Values from experiment

AgSbF6 (Ia-3, 64 atoms per cell, diffraction) | measured | cell volume V 955.7 Å³